nitrogen (N) (Immm, #71) | HSE06+D3 | computed smallest direct gap: 9.719 eV [observed: N2 (Pa-3): optical gap = 8.5 eV (film, 6 K, VUV absorption)]
TiLaSbO₆ (P312, #149), at 600 K | DFT (r2SCAN) | lattice thermal conductivity (a): 2.9 W/(m K) | lattice thermal conductivity (b): 2.9 W/(m K) | lattice thermal conductivity (c): 2.3 W/(m K)